- monoclinic InAu3Ag (P2_1/m): r²SCAN calculated density 14.80 g/cm3, energy above the convex hull of competing phases 40 meV atom⁻¹, cohesive energy 3.22 eV per atom, density of states at the Fermi level 0.28 per eV per atom
- CaPb2Se3 (Immm): HSE06 computed electronic band gap 1.65 eV
- tetragonal RuTiSr3O7 (I4mm): r²SCAN average spin moment per Ru atom including induced moments 1.99 Bohr magnetons
- Lu3Pd2Ga9 (Immm): r²SCAN volume per atom 17.4 Å3/atom
- Au2SiSe3 (Cmc21), on the lattice of Ag2SiSe3: PBEsol harmonic mean of the directional hole effective masses 0.676 m₀
- tetragonal Pd8Nb (I4/mmm): r²SCAN shear elastic modulus 66.5 GPa, modulus of elasticity in tension 179 GPa, Poisson coefficient 0.35, calculated density 11.6 g/cm3, bulk modulus 196 GPa, universal anisotropy index A^U 1.2
- triclinic CuAgNaF5 (P-1): r2SCAN+U highest spin moment in any atom-centred sphere 0.83 Bohr magnetons, energy change from the most favourable altermagnetic order to the most favourable competing order -2.8 meV per magnetic atom
- rhombohedral MnBi3Tl4S8 (R-3m): r2SCAN+rVV10 DOS at E_F with SOC 0.30 per eV per atom
- 2D heterostructure In2Se3-tet/Bi2Se3: r2SCAN+rVV10 (remark: unreliable, as it has next to no gap) binding energy E_b 12.7 meV/Å², separation between the two sheets 3.38 angstrom, interface dipole (ID) -0.0241 eV
- monoclinic lutetium pyrosilicate (C2/m): r²SCAN calculated density 6.237 g/cm3, avg. NN distance r_NN 1.731 angstrom, length of lattice vector a 6.758 angstrom, unit-cell edge length b 8.831 angstrom, unit cell dimension c 4.727 angstrom, angle β between the conventional lattice vectors a and c 102.1 °; vs observed: density = 6.23 g/cm³ (thortveitite type, monoclinic), a = 6.762, b = 8.835, c = 4.711 Å (293 K, X-ray diffraction, on the paper's own axes)
- AlN (10-10) contacted by PdGa5: r²SCAN specific interface energy γ_i 1.46 J/m2
- tetragonal Au3RhSr2Ge4 (P-4m2): r²SCAN Sr-4d N(E_F) per eV per Sr atom 0.37, Rh-4d N(E_F) per eV per Rh atom 0.95, Au-5d N(E_F) per eV per Au atom 0.13, Ge-4s N(E_F) per eV per Ge atom 0.075, Ge-4p N(E_F) per eV per Ge atom 0.45
- Sr4Au3In (Pmm2): r²SCAN number of 5d electrons per gold atom in filled states 9.8, occupied Au 5d band center relative to the Fermi level -4.66 eV, number of 5s electrons per indium atom in filled states 1.7, occupied In 5s band center relative to the Fermi level -5.34 eV, number of 5p electrons per indium atom in filled states 3.0, occupied In 5p band center relative to the Fermi level -1.46 eV
- hexagonal scandium monotelluride (P6_3/mmc): r²SCAN rms Fermi velocity √⟨v_F²⟩ 0.27 ×10⁶ m/s, ω_log 13 meV, coupling-weighted RMS phonon energy 17 meV, λ⟨(ħω)²⟩ 110 meV², phonon energy at which the cumulative electron-phonon coupling λ(ω) reaches half its total 15 meV, ħω_max 27 meV
- wurtzite cadmium sulfide, hole-type charge carriers: r2SCAN+SOC S (900 K, doping 1e+18 cm⁻³) 743 uV/K, S (900 K, doping 1e+19 cm⁻³) 545 uV/K, S (900 K, doping 1e+20 cm⁻³) 348 uV/K, S (900 K, doping 1e+21 cm⁻³) 164 uV/K
- tetragonal Sn2ZnBeAs4 (I-42m), calculated at 600 K: r²SCAN cubic force at classical thermal amplitudes (% of harmonic) 24, percentage share of four-phonon interactions in the scattering of heat-conducting phonons 18, Wigner coherence term as a percentage of total κ_L 1
- trigonal Mg4Bi2O9 (P-3c1), (10-10) facet, O-terminated, with Mg2O, O, O and Bi2O beneath, from the bulk band edges: HSE06 surface ionization potential 7.64 eV
- Ti2NbSe6 (C2/m): r2SCAN+rVV10 unsigned quadrupole coupling constant (QCC) of Nb 49.4 MHz, highest Nb NQR frequency 8.20 MHz
- gamma-In2Se3 (P61): HSE06 computed minimum vertical gap between the valence and conduction bands 1.95 eV, computed band gap in the presence of spin-orbit coupling 1.87 eV; vs observed: band gap = 2.0 eV (γ, approximate), band gap = 1.81 eV (γ)
- tetragonal Zr4O5N2 (I4cm), calculated at 600 K: r²SCAN κ_L along a in a single 100 nm grain 2.9 W/(m·K), lattice thermal conductivity along the b axis within a single 100 nm grain 2.9 W/(m·K), κ_L ∥ c (within one 100 nm grain) 3.1 W/(m·K)
- rhombohedral In2Pd2Mg3 (R-3m): r²SCAN mean Bader charge on magnesium atoms 1.53 e, mean Bader charge on palladium atoms -1.97 e, mean Bader charge on indium atoms -0.32 e
- LiAlO2 (Fd-3m): r²SCAN net magnetic moment μ 0.00 μB/atom
- trigonal InSc2N3 (P-3m1), P = 2 GPa: r²SCAN volumetric change -0.953 %
- NbCo2B2 (I4/mmm): r²SCAN Nb-4d N(E_F) per eV per Nb atom 0.74, Co-3d N(E_F) per eV per Co atom 0.79, B-2p N(E_F) per eV per B atom 0.13